Computed values

## TiO(CO<sub>3</sub>) in Fdd2, no. 43
r2SCAN+rVV10 results
atomic volume: 11.3 A^3/atom

## InGaZnO4 in P2/m, Al on Ga's site next to a vacancy of O, an ordered alloy
r²SCAN results
metastable ε(+2/+1) − E<sub>v</sub>: 1.80 eV
metastable ε(+1/0) − E<sub>v</sub>: 1.19 eV

## ScCu4Ga in F-43m
PBEsol results
lowest optical phonon frequency at Γ (imaginary shown as negative): 82.14 cm⁻¹

## La<sub>2</sub>Cu<sub>3</sub>Ga in Imm2, no. 44
r²SCAN results
width of the energy range where the principal components of Re ε differ in sign: 0.00 eV
average interband ε₂ between 800 and 2500 nm: 49

## KAlGeO<sub>4</sub> in P6<sub>3</sub>, no. 173
r²SCAN results
enthalpy of formation: -2.47 eV per atom

## MgHfCuIn in P4mm, no. 99
r²SCAN results
enthalpy of formation: -0.15 eV per atom

## Ru(11-20)/ML InSe contact
r2SCAN+rVV10 results
remark: the sheet didn't stay whole
work per unit area to rigidly separate the interface: 4.047 J m-2
interlayer distance: 1.623 Å
contact work function: 4.468 eV
vacuum level shift on adding the 2D layer: 0.588 eV

## bilayer with MgPSe<sub>3</sub> on top of BiOBr
r2SCAN+rVV10 with HSE06 band edges results
CBM of MgPSe<sub>3</sub> relative to BiOBr: 1.318 eV

## YPt4Au in F-43m
PBEsol + SOC results
phonon energy at 50% accumulation of the 77 K electrical resistivity: 5.0 meV

## Zr2MnAl3 in R-3m
r²SCAN results
atomic volume: 17.5 A^3/atom

## C<sub>24</sub>H<sub>16</sub>Mo<sub>3</sub>N<sub>4</sub>O<sub>9</sub> in C2, no. 5
r2SCAN+rVV10 results
electron DOS mass m<sub>de</sub>: 11 m0
effective density of states at the conduction band edge at 300 K: 9.2e+20 cm^-3
E<sub>CB2</sub> − E<sub>CB1</sub>: 0.02 eV
effective mass (holes): 5.0 m0
hole density-of-states effective mass: 5.6 m0
effective valence band density of states (300 K): 3.4e+20 cm^-3

## CuInSe<sub>2</sub>(101) [I-42d] with an AlN(11-20) [P6<sub>3</sub>mc] overlayer
r2SCAN+rVV10 results
work of separation: 0.742 J m-2
shortest distance across the interface: 2.21 Å
dipole-induced potential shift at the interface: -0.410 eV

## NiIrF6 in P-31c, (10-12) surface, ending in 2 F over 2 F
r²SCAN results
γ<sub>surf</sub>: 0.61 J m-2

## La<sub>2</sub>FeIrSi<sub>4</sub> in Amm2, no. 38
r²SCAN results
theoretical E<sub>g</sub>^SOC: 0.00 eV

## C<sub>20</sub>H<sub>36</sub>Sn<sub>2</sub> in P-1, no. 2
r2SCAN+rVV10 results
dE_g/dP: 125 meV/GPa
theoretical V(dE_g/dV): -1.32 eV
theoretical dE_g^dir/d ln V: -1.24 eV
bulk modulus of elasticity: 10.5 GPa

## CuP10 in P-1, electrons
r2SCAN + SOC results
remark: The undoped crystal's own electrons and holes change the coefficient by 10 μV/K or more up to 10¹⁸ per cm³ at 900 K, and the second set's often at heavier doping and lower temperature too. Those values hang on the gap, and on giving electrons and holes the same relaxation time. r2SCAN usually makes a gap too narrow. HSE06 gives these bands a gap of 1.67 eV
Seebeck coefficient at 600 K and a carrier concentration of 1e+18 cm⁻³: -628 μV/K
Seebeck coefficient at 600 K and a carrier concentration of 1e+19 cm⁻³: -430 μV/K
Seebeck coefficient at 600 K and a carrier concentration of 1e+20 cm⁻³: -235 μV/K
Seebeck coefficient at 600 K and a carrier concentration of 1e+21 cm⁻³: -67 μV/K

## C<sub>3</sub>H<sub>7</sub>N<sub>3</sub>O<sub>5</sub> in C2/c, no. 15
r2SCAN+rVV10 results
effective mass of holes in the b direction: 3.2 m0
hole effective mass along [001]: 7.9 m0
hole effective mass along a*: 30 m0

## AlB3N4 in P-4m2
r²SCAN results
lowest optical phonon frequency at Γ (imaginary shown as negative): 295.8 cm⁻¹
mean phonon thermal conductivity κ<sub>ph</sub> at a temperature of 300 K: 227.8 W/(m K)
300 K lattice thermal conductivity (LTC) transverse to the c axis: 265.7 W/(m K)
c-axis κ<sub>lat</sub> at 300 K: 152.0 W/(m K)
isotopically pure lattice thermal conductivity κ<sub>pure</sub> at 300 K, averaged over x, y and z: 255.6 W/(m K)

## zircon-type ScVO4 in I41/amd, -1.2% uniaxial strain along [001]
r²SCAN results
atomic volume: 11.8 A^3/atom
measured: unstrained ScVO4 (I41/amd): volume = 11.72 Å³/atom (diffraction)

## Ba<sub>3</sub>Sc<sub>4</sub>O<sub>9</sub> in R-3m, no. 166, free carriers (electrons)
r2SCAN + SOC results
Seebeck coefficient at 300 K and a carrier concentration of 1e+18 cm⁻³: -683 μV/K
Seebeck coefficient at 300 K and a carrier concentration of 1e+19 cm⁻³: -485 μV/K
Seebeck coefficient at 300 K and a carrier concentration of 1e+20 cm⁻³: -290 μV/K
Seebeck coefficient at 300 K and a carrier concentration of 1e+21 cm⁻³: -112 μV/K

## Tl<sub>2</sub>InVF<sub>6</sub> in P-1, no. 2
r2SCAN+U shifted to the HSE06 gap results
long-wavelength refractive index: 1.85
electronic part of the relative permittivity (ε<sub>el</sub>): 3.42
real part of the complex refractive index at 589 nm: 1.90
static electronic birefringence: 0.056
Δn(589 nm): 0.067
constringence: 24

## Ag<sub>2</sub>InGaTe<sub>4</sub> in I-42m, no. 121, p-type carriers
HSE06 + SOC results
Seebeck coefficient at 900 K and a carrier concentration of 1e+18 cm⁻³: -30 μV/K
Seebeck coefficient at 900 K and a carrier concentration of 1e+19 cm⁻³: 365 μV/K
Seebeck coefficient at 900 K and a carrier concentration of 1e+20 cm⁻³: 222 μV/K
Seebeck coefficient at 900 K and a carrier concentration of 1e+21 cm⁻³: 96 μV/K

## Hf<sub>4</sub>Ni<sub>3</sub>Cu in Pmm2, no. 25
r²SCAN results
bare plasma frequency ω<sub>pl</sub>: 3.05 eV
Fermi velocity v<sub>F</sub> (rms): 3.09 ×10⁵ m/s
ρλ: 17.8 ×10⁻¹⁶ Ω m²
lowest plasma frequency ω<sub>p</sub>: 2.51 eV
largest principal value of ω<sub>p</sub>: 3.80 eV
resistivity × MFP along the best axis: 12.0 ×10⁻¹⁶ Ω m²

## trititanium pentoxide (Ti<sub>3</sub>O<sub>5</sub>) in P1, no. 1
r2SCAN+U results
electron DOS mass m<sub>de</sub>: 5.7 m0
effective density of states at the conduction band edge at 300 K: 3.4e+20 cm^-3
energy offset of the next same-spin conduction band: 0.10 eV
effective mass (holes): 18 m0
hole density-of-states effective mass: 12 m0
effective valence band density of states (300 K): 9.9e+20 cm^-3

## Y<sub>2</sub>Zn<sub>7</sub>Al in P-4m2, no. 115
r²SCAN results
imaginary part of the interband dielectric function at 0.5 eV: 54
imaginary part of the interband dielectric function at 0.75 eV: 41
imaginary part of the interband dielectric function at 1 eV: 27
imaginary part of the interband dielectric function at 1.25 eV: 23
imaginary part of the interband dielectric function at 1.5 eV: 12
imaginary part of the interband dielectric function at 2 eV: 11

## KRuTeO<sub>6</sub> in P312, no. 149
r²SCAN results
K/μ: 2.08
compressional wave velocity: 4.72 km s⁻¹
v<sub>t</sub>: 2.56 km s⁻¹
average sound speed v<sub>avg</sub>: 2.85 km s⁻¹
Debye temperature T<sub>D</sub>: 341 K
κ<sub>ph</sub>,min: 0.88 W/(m K)

## LaY in Pmmn, no. 59
r²SCAN results
partial DOS of La 5d states at E<sub>F</sub> per eV and La atom: 1.02
partial DOS of La 4f states at E<sub>F</sub> per eV and La atom: 0.14
partial DOS of Y 4d states at E<sub>F</sub> per eV and Y atom: 1.14

## cementite-type tricobalt carbide, temp. 300 K
r²SCAN results
remark: metallic, and in good metals electrons carry most of the heat; the lattice part leaves out scattering by electrons, so may be too high
κ<sub>lat</sub> (a axis): 4.6 W/(m K)
κ<sub>L</sub>,b: 4.8 W/(m K)
c-axis lattice thermal conductivity: 3.5 W/(m K)

## Ti<sub>3</sub>AlN in C2/m, no. 12
r²SCAN results
atomic volume: 13.9 A^3/atom

## ScAlF6 in Fm-3m, on the lattice of YAlF6
r2SCAN+D3(BJ) results
static relative permittivity: 7.8

## Pr<sub>4</sub>Mn<sub>2</sub>As<sub>5</sub> in P-3m1, no. 164
r²SCAN results
elastic stiffness constant C<sub>11</sub>: 133 GPa
elastic stiffness constant C<sub>12</sub>: 38.0 GPa
elastic stiffness constant C<sub>13</sub>: 47.0 GPa
elastic stiffness constant C<sub>33</sub>: 126 GPa
elastic stiffness constant C<sub>44</sub>: 57.9 GPa
elastic stiffness constant C<sub>14</sub>: -16.4 GPa

## AcBiO<sub>2</sub>Te(116) slab in I4mm, no. 107
r2SCAN+rVV10 results
γ<sub>surf</sub>: 0.80 J m-2